DFT results

Hf4AuIn [P4/mmm] was studied in DFT-r2SCAN, where its volume equals 21.2 Å³/atom.
Within DFT-r2SCAN, ZnFe5O8 [F-43m] is found to have a volume of 10.6 Å³/atom.
AlGePo [R-3m] was studied in DFT-HSE06, where its volume equals 30.9 Å³/atom.
1T-tin diselenide (uniaxially strained by +0.75% along [1-100]) was studied in rVV10, where its volume equals 27.1 Å³/atom. Measurements on unstrained SnSe2 (P-3m1) find a volume of 25.74 Å³/atom (diffraction).
Within DFT-PBEsol, InF3 (indium fluoride) [R-3c] ((0001) in-plane biaxial strain of -0.75%) is found to have a volume of 14.9 Å³/atom. Measurements on unstrained InF3 (R-3c) find a volume of 15.19 Å³/atom (diffraction).
Within r²SCAN+U, LiMgNiMoO4 [I-4m2] is found to have a volume of 9.6 Å³/atom.
Within r²SCAN+rVV10, CeSb [Fm-3m] is found to have a volume of 33.6 Å³/atom.
Sn2Pb3Se2Te3 [R3m] (uniaxially strained by -0.8% along [1-100]) was studied in DFT-HSE06, where its volume equals 31.4 Å³/atom.
Mn2O(AsO4) [C2/c] was studied in DFT-r2SCAN, where its volume equals 12.3 Å³/atom.
Within DFT-r2SCAN, antiperovskite Sc3InB [Pm-3m] is found to have a volume of 20.5 Å³/atom. As measured, Sc3InB (Pm-3m) has a volume of 18.96 Å³/atom (diffraction).
LaCuO3 [R-3c] was studied in DFT-PBEsol, where its volume equals 11.3 Å³/atom. Measurements on it find a volume of 11.54 Å³/atom (diffraction).
U2PdGa3 [P63/mmc] was studied in DFT-r2SCAN, where its volume equals 18.6 Å³/atom.
Within DFT-r2SCAN, Na2CuP [Cmcm] is found to have a volume of 19.3 Å³/atom. In experiments on it, the volume is 20.05 Å³/atom (diffraction).
Within DFT-HSE06, MgCd4SeS4 [I-4] is found to have a volume of 25.5 Å³/atom.
La4AlSbSe2 [P2/m] was studied in DFT-PBEsol, where its volume equals 29.9 Å³/atom.
Within HSEsol, Li2ZnF4 [Imma] is found to have a volume of 10.2 Å³/atom.
W2NiRu [P4/mmm] was studied in DFT-r2SCAN, where its volume equals 13.9 Å³/atom.
Within r²SCAN+D3(BJ), chalcopyrite CuAlS2 [I-42d] (+1% uniaxial strain along [001]) is found to have a volume of 18.1 Å³/atom. Experiment gives unstrained CuAlS2 (I-42d) a volume of 18.38 Å³/atom (diffraction).
spinel zinc gallate [Fd-3m] was studied in PET-MAD-S 1.6 (machine-learned potential), where its volume equals 10.3 Å³/atom.
Within DFT-r2SCAN, Ca2PdF6 [P42/mnm] is found to have a volume of 15.3 Å³/atom.
Ag5HgIn2 [Amm2] was studied in r²SCAN+rVV10, where its volume equals 18.6 Å³/atom.
TiTaO4 [Pmc21] was studied in DFT-PBEsol, where its volume equals 12.1 Å³/atom.
Within DFT-r2SCAN, Y2Pt2In [P4/mbm] is found to have a volume of 22.0 Å³/atom.
Li2Se2AsPS2 [Pm] (3/3 superlattice) was studied in PET-MAD-S 1.6 (machine-learned potential), where its volume equals 20.3 Å³/atom.
Within DFT-PBEsol, corundum-type Mg4Ta2O9 [P-3c1] (+1% biaxial strain in the (11-20) plane) is found to have a volume of 10.9 Å³/atom. In the lab, unstrained Mg4Ta2O9 (P-3c1) shows a volume of 10.82 Å³/atom (diffraction).
Ti4InSiN2 [P-6m2] was studied in DFT (LDA), where its volume equals 12.7 Å³/atom.
Within DFT-r2SCAN, CsRbIn2I6 [Cm] is found to have a volume of 54.5 Å³/atom.
Within PET-MAD-S 1.6 (machine-learned potential), Ag3HF2 [P-3m1] is found to have a volume of 12.8 Å³/atom.
Within DFT-PBEsol, NbCo4Al5 [P4/mmm] is found to have a volume of 12.3 Å³/atom.
Within HSEsol, NiAgPd2In2 [P3m1] is found to have a volume of 15.7 Å³/atom.
Within r²SCAN+rVV10, ZrTeS [Pm] is found to have a volume of 25.1 Å³/atom.
Within r²SCAN+rVV10, SiTeS [P21/c] is found to have a volume of 29.1 Å³/atom.